Within DFT (PBEsol), rhombohedral ordered MgSe0.5Te0.5 in R-3m, No. 166 (remark: doubtful) is found to have a directionally averaged lattice thermal conductivity κL at 300 K of 2.828 W m-1 K-1, a lattice contribution to the thermal conductivity normal to the c axis at 300 K of 2.741 W m-1 K-1, a c-axis κ_lat at 300 K of 3.003 W m-1 K-1 and an average κL at 300 K (isotopically pure) of 2.865 W m-1 K-1.
B3 beryllium sulfide was studied in DFT (PBEsol), where its directionally averaged lattice thermal conductivity κL at 300 K equals 182.8 W m-1 K-1 and its average κL at 300 K (isotopically pure) equals 202.4 W m-1 K-1.
rhombohedral ordered In0.25Ga0.25Al0.5N in R-3m, No. 166 (-3% [0001] uniaxial strain) was studied in PET-OMAD-S+D3(BJ) (machine-learned potential), where its directionally averaged lattice thermal conductivity κL at 300 K equals 15.23 W m-1 K-1, its lattice contribution to the thermal conductivity normal to the c axis at 300 K equals 16.43 W m-1 K-1, its c-axis κ_lat at 300 K equals 12.84 W m-1 K-1 and its average κL at 300 K (isotopically pure) equals 15.31 W m-1 K-1.
orthorhombic ordered GaAs0.25Sb0.75 in Pmm2, No. 25 was studied in PET-OMat-S (machine-learned potential), where its directionally averaged lattice thermal conductivity κL at 300 K equals 15.09 W m-1 K-1 and its average κL at 300 K (isotopically pure) equals 15.29 W m-1 K-1. Experimentally, GaAs0.25Sb0.75 (alloy, F-43m) has a thermal conductivity of 0.058 W/(cm K) (ceramic, 300 K, total, hot pressed).
Within PET-MAD-S 1.6+D3(BJ) (machine-learned potential), hexagonal lithium iodate in P63, No. 173 (at a pressure of 10 GPa) is found to have a directionally averaged lattice thermal conductivity κL at 300 K of 6.834 W m-1 K-1, a lattice contribution to the thermal conductivity normal to the c axis at 300 K of 6.393 W m-1 K-1, a c-axis κ_lat at 300 K of 7.718 W m-1 K-1 and an average κL at 300 K (isotopically pure) of 6.852 W m-1 K-1. Experiment gives LiIO3 (P63) at ambient pressure a thermal conductivity of 0.65 W/(m K) (along c, 298 K). Experiment gives LiIO3 (α, P63) at ambient pressure a thermal conductivity of 1.27 W/(m K) (single crystal, in the basal plane).
Within DFT (PBEsol), KRhS2 in P-3m1 (remark: doubtful: two programs disagree under PBEsol) is found to have a directionally averaged lattice thermal conductivity κL at 300 K of 14.15 W m-1 K-1 and an average κL at 300 K (isotopically pure) of 14.42 W m-1 K-1.
Within PET-OMat-S (machine-learned potential), K2NiF4-type dicalcium silicate in I4/mmm, No. 139 is found to have a directionally averaged lattice thermal conductivity κL at 300 K of 11.35 W m-1 K-1, a lattice contribution to the thermal conductivity normal to the c axis at 300 K of 12.34 W m-1 K-1, a c-axis κ_lat at 300 K of 9.363 W m-1 K-1 and an average κL at 300 K (isotopically pure) of 11.46 W m-1 K-1.
Within DFT (PBEsol), gallium arsenide is found to have a directionally averaged lattice thermal conductivity κL at 300 K of 37.73 W m-1 K-1 and an average κL at 300 K (isotopically pure) of 38.51 W m-1 K-1. Measurements on GaAs (F-43m) find a thermal conductivity of 46 W/(m K) (typical value).